At the r2SCAN+rVV10 level, Hg4SeS3 (space group Pmn21) shows a distance to the convex hull of 42 meV/atom, a cohesive energy E_c of 2.07 eV per atom, an electronic DOS g(E_F) of 0.004 per eV per atom, a γ_band of 0.064 mJ/(mol K²), a volumetric mass density of 7.68 g cm⁻³ and an E_form (SOC) of -0.215 eV per atom.

At the DFT (r2SCAN) level, Ti2Mn2Sn (space group Cmmm) shows a distance to the convex hull of 166 meV/atom, a cohesive energy E_c of 3.89 eV per atom, an electronic DOS g(E_F) of 0.74 per eV per atom, a γ_band of 8.75 mJ/(mol K²), a volumetric mass density of 6.24 g cm⁻³ and an E_form (SOC) of -0.072 eV per atom.

At the r2SCAN+rVV10 level, TaRh2Te6 (space group C2/m) shows a distance to the convex hull of 79 meV/atom, a cohesive energy E_c of 4.29 eV per atom, an electronic DOS g(E_F) of 0.41 per eV per atom, a γ_band of 8.73 mJ/(mol K²), a volumetric mass density of 8.45 g cm⁻³ and an E_form (SOC) of -0.391 eV per atom.

According to r2SCAN+rVV10, BaBiAs (space group P2_1/m, No. 11) has a distance to the convex hull of 1 meV/atom, a cohesive energy E_c of 3.52 eV per atom, an electronic DOS g(E_F) of 0.37 per eV per atom, a γ_band of 2.64 mJ/(mol K²), a volumetric mass density of 6.92 g cm⁻³ and an E_form (SOC) of -0.921 eV per atom.

At the DFT (r2SCAN) level, ScFeGa (space group C2/m, No. 12) shows a distance to the convex hull of 141 meV/atom, a cohesive energy E_c of 4.16 eV per atom, an electronic DOS g(E_F) of 0.65 per eV per atom, a γ_band of 4.59 mJ/(mol K²) and a volumetric mass density of 5.67 g cm⁻³.

At the DFT (r2SCAN) level, ErGa2 (space group P6/mmm) shows a distance to the convex hull of 0.0 meV/atom, an electronic DOS g(E_F) of 0.34 per eV per atom, a γ_band of 2.43 mJ/(mol K²) and a volumetric mass density of 8.42 g cm⁻³.

According to r2SCAN+U, Sr2FeSnO6 (space group P4/mmm, No. 123) has a distance to the convex hull of 60 meV/atom, an electronic DOS g(E_F) of 0.14 per eV per atom, a γ_band of 3.4 mJ/(mol K²), a volumetric mass density of 5.94 g cm⁻³ and an E_form (SOC) of -2.341 eV per atom.

According to DFT (r2SCAN), LaCu4Si2 (space group Cmmm) has a distance to the convex hull of 44 meV/atom, a cohesive energy E_c of 4.52 eV per atom, an electronic DOS g(E_F) of 0.29 per eV per atom, a γ_band of 4.90 mJ/(mol K²) and a volumetric mass density of 6.88 g cm⁻³.

At the DFT (r2SCAN) level, La3Pt2Zn2Si4 (space group Immm, No. 71) shows a distance to the convex hull of 10 meV/atom, a cohesive energy E_c of 5.03 eV per atom, an electronic DOS g(E_F) of 0.38 per eV per atom, a γ_band of 9.9 mJ/(mol K²), a volumetric mass density of 7.70 g cm⁻³ and an E_form (SOC) of -0.959 eV per atom.

At the DFT (r2SCAN) level, Y5RuIr2 (space group Pbam, No. 55) shows a distance to the convex hull of 71 meV/atom, a cohesive energy E_c of 5.74 eV per atom, an electronic DOS g(E_F) of 0.59 per eV per atom, a γ_band of 11.20 mJ/(mol K²), a volumetric mass density of 8.13 g cm⁻³ and an E_form (SOC) of -0.574 eV per atom.

According to DFT (r2SCAN), LaSi5 (space group Immm, No. 71) has a distance to the convex hull of 220 meV/atom, a cohesive energy E_c of 4.68 eV per atom, an electronic DOS g(E_F) of 0.44 per eV per atom, a γ_band of 6.30 mJ/(mol K²) and a volumetric mass density of 4.13 g cm⁻³.

At the DFT (r2SCAN) level, BaCu2GaSn (space group P4/nmm) shows a distance to the convex hull of 134 meV/atom, a cohesive energy E_c of 3.47 eV per atom, an electronic DOS g(E_F) of 0.49 per eV per atom, a γ_band of 5.75 mJ/(mol K²), a volumetric mass density of 6.84 g cm⁻³ and an E_form (SOC) of -0.282 eV per atom.

According to DFT (r2SCAN), DyMnGa (space group P-62m) has a distance to the convex hull of 0.0 meV/atom, an electronic DOS g(E_F) of 0.42 per eV per atom, a γ_band of 2.97 mJ/(mol K²), a volumetric mass density of 7.81 g cm⁻³ and a net non-4f magnetic moment of 0.00 μB per formula unit.

At the DFT (r2SCAN) level, Mg5CuZn4 (space group P4/mmm) shows a distance to the convex hull of 73 meV/atom, a cohesive energy E_c of 1.90 eV per atom, an electronic DOS g(E_F) of 0.31 per eV per atom, a γ_band of 7.2 mJ/(mol K²) and a volumetric mass density of 4.39 g cm⁻³.

At the DFT (r2SCAN) level, LaMgCu5 (space group Pnma, No. 62) shows a distance to the convex hull of 0.0 meV/atom, a cohesive energy E_c of 3.76 eV per atom, an electronic DOS g(E_F) of 0.41 per eV per atom, a γ_band of 6.72 mJ/(mol K²) and a volumetric mass density of 7.13 g cm⁻³.

At the DFT (r2SCAN) level, MgMn5Pd6 (space group Cmmm, No. 65) shows a distance to the convex hull of 15 meV/atom, a cohesive energy E_c of 4.10 eV per atom, an electronic DOS g(E_F) of 0.15 per eV per atom, a γ_band of 4.3 mJ/(mol K²) and a volumetric mass density of 8.71 g cm⁻³.

At the DFT (r2SCAN) level, Y2Ni8P (space group Amm2, No. 38) shows a distance to the convex hull of 16 meV/atom, a cohesive energy E_c of 4.95 eV per atom, an electronic DOS g(E_F) of 0.68 per eV per atom, a γ_band of 17.6 mJ/(mol K²) and a volumetric mass density of 7.56 g cm⁻³.

At the r2SCAN+rVV10 level, TlAg2ZrBr8 (space group P2/m) shows a distance to the convex hull of 55 meV/atom, a cohesive energy E_c of 3.15 eV per atom, an electronic DOS g(E_F) of 0.14 per eV per atom, a γ_band of 4.1 mJ/(mol K²), a volumetric mass density of 5.29 g cm⁻³ and an E_form (SOC) of -0.928 eV per atom.

At the DFT (r2SCAN) level, ordered ZrTa0.5Nb0.5Ge (space group Immm, No. 71) shows a distance to the convex hull of 0.0 meV/atom, a cohesive energy E_c of 6.34 eV per atom, an electronic DOS g(E_F) of 0.43 per eV per atom, a γ_band of 3.03 mJ/(mol K²), a volumetric mass density of 8.94 g cm⁻³ and an E_form (SOC) of -0.747 eV per atom.

At the DFT (r2SCAN) level, La2MgPd5 (space group I4mm, No. 107) shows a distance to the convex hull of 106 meV/atom, a cohesive energy E_c of 4.48 eV per atom, an electronic DOS g(E_F) of 0.43 per eV per atom, a γ_band of 8.00 mJ/(mol K²) and a volumetric mass density of 8.49 g cm⁻³.

According to DFT (r2SCAN), CaNi2As2 (space group P-3m1, No. 164) has a distance to the convex hull of 53 meV/atom, a cohesive energy E_c of 4.10 eV per atom, an electronic DOS g(E_F) of 0.58 per eV per atom, a γ_band of 6.85 mJ/(mol K²) and a volumetric mass density of 5.71 g cm⁻³. Experiment gives CaNi2As2 (I4/mmm) a Sommerfeld coefficient of 9.3 mJ/(mol K²) (from 2 to 10 K, from the heat capacity, on a single crystal).

At the DFT (r2SCAN) level, Mg15V (space group P-6m2, No. 187) shows a distance to the convex hull of 42 meV/atom, a cohesive energy E_c of 1.85 eV per atom, an electronic DOS g(E_F) of 0.33 per eV per atom, a γ_band of 12.3 mJ/(mol K²) and a volumetric mass density of 1.96 g cm⁻³.

At the DFT (r2SCAN) level, CoNi3Si2 (space group Ibam) shows a distance to the convex hull of 105 meV/atom, a cohesive energy E_c of 5.04 eV per atom, an electronic DOS g(E_F) of 0.49 per eV per atom, a γ_band of 6.90 mJ/(mol K²) and a volumetric mass density of 7.17 g cm⁻³.

According to DFT (r2SCAN), Cu2Au3Ga (space group Cmmm, No. 65) has a distance to the convex hull of 43 meV/atom, a cohesive energy E_c of 3.55 eV per atom, an electronic DOS g(E_F) of 0.29 per eV per atom, a γ_band of 4.08 mJ/(mol K²), a volumetric mass density of 14.39 g cm⁻³ and an E_form (SOC) of -0.075 eV per atom.

According to DFT (r2SCAN), ScHfCS (space group P-3m1, No. 164) has a distance to the convex hull of 82 meV/atom, a cohesive energy E_c of 6.76 eV per atom, an electronic DOS g(E_F) of 0.22 per eV per atom, a γ_band of 2.08 mJ/(mol K²), a volumetric mass density of 7.35 g cm⁻³ and an E_form (SOC) of -1.521 eV per atom.

According to DFT (r2SCAN), Tb12Re5C15 (space group P-62m, No. 189) (remark: 4f levels left out) has a distance to the convex hull of 2 meV/atom, an electronic DOS g(E_F) of 0.26 per eV per atom, a γ_band of 19.8 mJ/(mol K²), a volumetric mass density of 9.80 g cm⁻³ and an E_form (SOC) of -0.504 eV per atom.

At the DFT (r2SCAN) level, CaNi5Ga7 (space group Imm2, No. 44) shows a distance to the convex hull of 59 meV/atom, a cohesive energy E_c of 3.88 eV per atom, an electronic DOS g(E_F) of 0.49 per eV per atom, a γ_band of 15.1 mJ/(mol K²) and a volumetric mass density of 7.56 g cm⁻³.

At the r2SCAN+rVV10 level, Rb3Ag2HgBr9 (space group P-3m1, No. 164) shows a distance to the convex hull of 22 meV/atom, a cohesive energy E_c of 2.59 eV per atom, an electronic DOS g(E_F) of 0.22 per eV per atom, a γ_band of 8.0 mJ/(mol K²), a volumetric mass density of 4.93 g cm⁻³ and an E_form (SOC) of -1.059 eV per atom.

According to DFT (r2SCAN), Ca6Pd2Ag (space group Immm) has a distance to the convex hull of 34 meV/atom, a cohesive energy E_c of 3.03 eV per atom, an electronic DOS g(E_F) of 0.56 per eV per atom, a γ_band of 11.97 mJ/(mol K²) and a volumetric mass density of 3.55 g cm⁻³.

According to DFT (r2SCAN), LaScIr4 (space group F-43m, No. 216) has a distance to the convex hull of 89 meV/atom, a cohesive energy E_c of 6.80 eV per atom, an electronic DOS g(E_F) of 0.47 per eV per atom, a γ_band of 6.66 mJ/(mol K²), a volumetric mass density of 14.71 g cm⁻³ and an E_form (SOC) of -0.731 eV per atom.

At the DFT (r2SCAN) level, Ca2IrPtZn (space group Imm2, No. 44) shows a distance to the convex hull of 17 meV/atom, a cohesive energy E_c of 4.41 eV per atom, an electronic DOS g(E_F) of 0.29 per eV per atom, a γ_band of 3.45 mJ/(mol K²), a volumetric mass density of 8.64 g cm⁻³ and an E_form (SOC) of -0.698 eV per atom.

According to DFT (r2SCAN), Ti3Te2Se2 (space group C2/m) has a distance to the convex hull of 0.0 meV/atom, a cohesive energy E_c of 4.50 eV per atom, an electronic DOS g(E_F) of 0.45 per eV per atom, a γ_band of 7.42 mJ/(mol K²), a volumetric mass density of 5.80 g cm⁻³ and an E_form (SOC) of -1.113 eV per atom.